Computed values

We ran HSE06+D3 on Sr2SeI2 (R-3m, #166) and found that its theoretical bandgap energy is 3.90 eV.

We ran r2SCAN meta-GGA on Pd7SnSe2 (I4/mmm, #139) and found that its n(Pd 4d) per atom summed over filled states is 9.3, its centroid of the occupied Pd 4d PDOS (E_F = 0) is -2.97 eV, its n(Sn 5s) per atom summed over filled states is 1.4, its centroid of the occupied Sn 5s PDOS (E_F = 0) is -8.25 eV, its n(Sn 5p) per atom summed over filled states is 2.5 and its centroid of the occupied Sn 5p PDOS (E_F = 0) is -4.32 eV.

We ran r²SCAN+U+rVV10 shifted to the HSE06 gap on YCrCl6 (C2, #5) and found that its refractive index at 589 nm normal to the ab plane is 1.85, its refractive index along the a axis at 589 nm is 1.89 and its n_b(589 nm) is 1.89.

We ran r²SCAN+rVV10 on KIn2PuCl6 (R3, #146) and found that its distance to the convex hull is 71 meV/atom, its E_coh is 3.60 eV atom⁻¹, its ρ_calc is 3.83 g/cm3 and its formation enthalpy with spin-orbit coupling is -1.810 eV atom⁻¹.

When Cs2SnCl6(100) with a triclinic HfZrO4(001) [baddeleyite (001)] overlayer is calculated with r²SCAN+rVV10 with HSE06 band edges, the valence band step from Cs2SnCl6 to HfZrO4 is 0.0497 eV and the conduction band step from Cs2SnCl6 to HfZrO4 is 1.50 eV.

When Ga on Cu's site in CuGa3As2Se2 (P-4m2) is calculated with HSE06 hybrid DFT (remark: further charges may be stable), the trap level E_t − E_v (2+/+) is 0.94 eV, the trap depth E_c − E_t (2+/+) is 0.03 eV, the trap level E_t − E_v (+/0) is 0.97 eV and the trap depth E_c − E_t (+/0) is 0.00 eV.

When SrSn(111)/BaSrTi2O6(100) [perovskite (110)] is calculated with r²SCAN+rVV10 (remark: this method failed a lab check: work of separation), the interfacial work of separation is 1.39 J/m^2.

We ran HSE06 hybrid DFT on zinc telluride (ZnTe) and found that its average volume per atom is 29.0 Å^3/atom. When it is measured, the volume is 28.08 Å³/atom (diffraction).

We ran r2SCAN meta-GGA on NbNi4P16 (C2/c, #15) and found that its elastic tensor component C44 is 79.9 GPa, its elastic tensor component C55 is 96.4 GPa, its elastic tensor component C66 is 86.6 GPa, its elastic tensor component C15 is 9.2 GPa, its elastic tensor component C25 is -5.6 GPa and its elastic tensor component C35 is -1.5 GPa.

When B1 indium(III) nitride (uniaxial strain ∥ [110]: -3%) is calculated with r²SCAN+SOC, the average volume per atom is 12.4 Å^3/atom. When unstrained InN (P63mc) is measured, the volume is 15.39 Å³/atom (diffraction).

We ran r2SCAN meta-GGA on SrAg2GeS4 (I222, #23) and found that its hole effective mass along the a axis is 0.35 m_0, its b-axis hole effective mass is 0.40 m_0 and its hole eff. mass (c direction) is 0.88 m_0.

When La2Ge2Te (R-3m, #166) is calculated with r²SCAN+rVV10, the n(Te 5s) per atom summed over filled states is 1.6, the centroid of the occupied Te 5s PDOS (E_F = 0) is -11.87 eV, the n(Te 5p) per atom summed over filled states is 4.4 and the centroid of the occupied Te 5p PDOS (E_F = 0) is -3.57 eV.